Calculated properties

WC predicts that a 2D slab of SnInS2Br (space group P21/m) (1 monolayer) has a surface ionization potential of 5.95 eV.
r2SCAN gives TlPtF6 (space group R-3) a hull distance of 9 meV atom⁻¹, a cohesive energy of 3.34 eV per atom, a density ρ of 6.65 g/cm3 and a formation enthalpy with spin-orbit coupling of -1.707 eV per atom.
PET-OMat-S (machine-learned potential) gives W3Nb3Pt2 (space group Pmm2) a GH of 92.41 GPa, a Young's modulus E in the Hill approximation of 245.6 GPa, an isotropic Poisson ratio (VRH) of 0.329, a longitudinal sound velocity vl (polycrystalline) of 4.892 km s⁻¹, an isotropic aggregate VS of 2.472 km s⁻¹ and an elastic-constant Debye temperature TD of 322.5 K.
r2SCAN+rVV10 predicts that AgAlSiSe4 (space group I-4) has a Si–Se nearest-neighbor distance of 2.29 angstrom, an Al–Se nearest-neighbor distance of 2.40 angstrom and an Ag–Se nearest-neighbor distance of 2.63 angstrom.
r2SCAN gives chalcopyrite AgAlSe2 a bulk modulus B0 of 59 GPa.
r2SCAN+rVV10 predicts that Ca2MgTe3 (space group Cmc21) has an elastic shear modulus of 27 GPa and a Young's modulus of 67 GPa.
N12-SX gives AgNCO (space group Cmcm) (under an applied pressure of 2 GPa) a computed VBM–CBM gap of 2.71 eV. Experimentally, AgNCO (Cmcm) at ambient pressure has an optical gap of 4.0 eV (optical).
r2SCAN+rVV10 predicts that NaSc2I6 (space group P-31c) has a volume of 36.6 Å³/atom.
r2SCAN predicts that NiTi2S4 (space group C2/m) has a pressure coefficient dω/dp of the highest optical phonon of 5.6 cm-1/GPa, a γi of the highest-frequency mode of 1.14, a lowest mode Grüneisen parameter γi, excluding modes below 50 cm-1 of 0.89 and a bulk modulus of 79 GPa.
optB86b-vdW gives TaMoN (space group P4/nmm) a volume of 12.3 Å³/atom. In experiments on TaMoN (P4/nmm), the volume is 12.34 Å³/atom (diffraction).
r2SCAN+D3(BJ)-ATM predicts that a 2D slab of Ca2CdI6 (space group C2/m) (1 monolayer) has a cleavage energy of 0.15 J m-2.
r2SCAN predicts that the (112) surface of SrZn2AlGe (space group Imm2) (outermost layer Ge, subsurface SrZnAl) has a vacuum work function of 4.07 eV.
r2SCAN predicts that Sc2Fe3Pt (space group P63/mmc) has a saturation magnetisation μ_0M_s of 0.81 T and a spin polarisation at the Fermi level of -44 %.
r2SCAN+rVV10 predicts that the (21-30) surface of Au2Bi3 (space group P63/mmc) (remark: perhaps lowered by a distortion) has a surface energy per unit area of 0.59 J m-2.
r2SCAN+rVV10 predicts that LaSeF (space group Pnma) (absolute temperature 300 K) has a median vg (heat carriers, highest-κ direction) of 1.8 km s⁻¹ and a median τ of heat-carrying phonons along the κ_max direction of 9.0 ps.
r2SCAN+rVV10 gives Fr2Cd2Te3 (space group C2/m) a Cd–Te nearest-neighbor distance of 2.77 angstrom and a Fr–Te nearest-neighbor distance of 3.74 angstrom.
MGGAC gives a neutral argon interstitial in LiRhSe2 (space group P-3m1) (36-atom supercell) a median optical transition energy E_med of 3.052 eV.
r2SCAN+rVV10 gives Pt2Te3 (space group R-3m) (remark: without LO-TO splitting) a top zone-centre optical mode of 178 cm⁻¹.
r2SCAN+rVV10 gives RbNa2PSe4 (space group P-421c) an avg. Bader vol. (Rb) of 26.4 Å3, an avg. Bader vol. (Na) of 10.2 Å3, an avg. Bader vol. (P) of 14.9 Å3 and an avg. Bader vol. (Se) of 38.1 Å3.
r2SCAN predicts that LaIr3P (space group I4mm) has a La 5d contribution to N(EF) in states per eV per La atom of 0.17, a La 4f contribution to N(EF) in states per eV per La atom of 0.059, an Ir 5d contribution to N(EF) in states per eV per Ir atom of 0.58 and a P 3p contribution to N(EF) in states per eV per P atom of 0.16.
r2SCAN+rVV10 predicts that Pb3TcO6 (space group Cmc21) has a hull distance of 58 meV atom⁻¹, a cohesive energy of 4.68 eV per atom, a density ρ of 7.65 g/cm3 and a formation enthalpy with spin-orbit coupling of -1.290 eV per atom.
r2SCAN+rVV10 gives GeTeSe (space group P1) an elastic stiffness C44 of 7.8 GPa, an elastic stiffness C55 of 7.3 GPa, an elastic stiffness C66 of 13.5 GPa, an elastic stiffness C14 of -4.2 GPa, an elastic stiffness C15 of -0.5 GPa and an elastic stiffness C16 of -0.7 GPa.
r2SCAN predicts that Au11Bi3 (space group Immm) has a hyperbolic bandwidth of 0.00 eV and an average interband ε₂ between 800 and 2500 nm of 65.
r2SCAN+U predicts that Ni2V4O9 (space group Cc) has an enthalpy of formation of -2.14 eV per atom.
r2SCAN predicts that LaRhGeN (space group P4/nmm) has an average Bader charge of La of 1.81 e, an average Bader charge of Rh of -0.61 e, an average Bader charge of Ge of 0.51 e and an average Bader charge of N of -1.72 e.
HSE06 predicts that TaCu3Po2Se2 (space group Cmm2) has a computed minimum direct band gap of 2.01 eV, a computed Eg (with SOC) of 1.20 eV and a computed direct band gap with SOC of 1.90 eV.
r2SCAN predicts that Ta2O5 (space group Cmmm) has a lowest optical-branch frequency at the BZ center (negative for an imaginary mode) of -33.53 cm⁻¹.
r2SCAN+rVV10 predicts that 1T-ZrS2 has a computed minimum direct band gap of 1.80 eV.
r2SCAN gives Zr3PtAl3Si2 (space group P-62m) an average interband ε₂ between 800 and 2500 nm of 31.
r2SCAN+rVV10 gives CaInTe2 (space group P4/mmm) an elastic shear modulus of 20.3 GPa, a Young's modulus of 52.9 GPa, a Poisson's coefficient ν of 0.30, a density ρ of 5.47 g/cm3, a K of 44.4 GPa and a universal anisotropic index of 0.79.
r2SCAN+rVV10 gives the (102) surface of Cd4TeSe2S (space group I-42m) a surface energy per unit area of 0.46 J m-2.
PBEsol-1/2 predicts that Sn2P2S6 (space group Pc) (r2SCAN-optimized structure) has a computed minimum direct band gap of 3.08 eV.